Computed values

formula  space group  system  observed  functional  remark  E_vac − EF [eV]
C  Fmmm, orthorhombic  isolated sheet, 2 layers  C (graphene, P63/mmc): work function 4.6 eV (monolayer)  rev-vdW-DF2  -  4.4
half-Heusler YPdBi  -  (100) facet  -  r2SCAN+rVV10  -  3.6
Ge2 Ni2 Y1  I4/mmm, tetragonal  (103) facet, no spin  -  DFT (r2SCAN)  -  4.2
In1 N1 Ti1 Zr1  P-6m2, hexagonal  (11-20) facet, 4.8 Å film  -  DFT (PBE)  -  3.6
Fe  Fm-3m, cubic  (001) facet, 13.6 Å film  Fe (bcc, Im-3m): work function 4.68 eV (single crystal, (001) face)  DFT (PBEsol)  doubtful  5.1
rock-salt ScO  -  (100) facet  -  DFT (r2SCAN)  -  2.1
Al1 Li1 Pt2  Fm-3m, cubic  (111) facet  -  DFT (r2SCAN)  -  3.5
Al4 Ni3  C2/m, monoclinic  (001) facet, 9.1 Å film  -  DFT (PBEsol)  -  4.5
Au2 Ti1  I4/mmm, tetragonal  (110) facet  -  DFT (PBE)  -  4.7
Ca1 Ge2 Ni2  I4/mmm, tetragonal  (100) facet, 6.1 Å film  -  DFT (PBE)  -  3.5
B4 Ir3 Ru3 Th2  P6/mmm, hexagonal  (0001) facet  -  DFT (r2SCAN)  -  4.2
2H-WSSe  -  isolated sheet, 4 layers  -  PBE+D3(BJ)  doubtful  3.3
CsCl-type RhIn  -  (211) facet  -  r2SCAN+rVV10  -  4.5
Er2 Pt1  Pnma, orthorhombic  (011) facet  -  DFT (r2SCAN)  -  2.9
LaRhSi  P213  (100) surface  -  r2SCAN+rVV10  -  3.3
Te2 W1  -  isolated sheet  -  DFT (PBE)  doubtful  4.5
La4Bi  I4/m  (121) surface  -  r2SCAN+rVV10  -  3.2
S2 Si1 Ta2  R-3m, rhombohedral  isolated sheet, 2 layers  -  DFT (PBE)  -  5.1
Ba2 Pd1 Pt2  Cmce, orthorhombic  (010) facet  -  DFT (r2SCAN)  -  2.2
Zr5Te4  I4/m  (210) surface  -  r2SCAN+rVV10  -  3.5
As1 Ti1 Zr1  P4/nmm, tetragonal  (100) facet  -  DFT (PBE)  -  3.7
Al2 Co1 Ir1  -  (110)-cut slab, about 8 Å thick, with Pt for the outermost Al  -  DFT (PBE)  -  5.5
PtClBr  -  sheet, two layers, turned 180°, Br over Pt  -  r2SCAN+rVV10  doubtful  5.4
IrSbS  Pmn21  (010) surface, 9.8 Å film  -  DFT (PBE)  -  4.3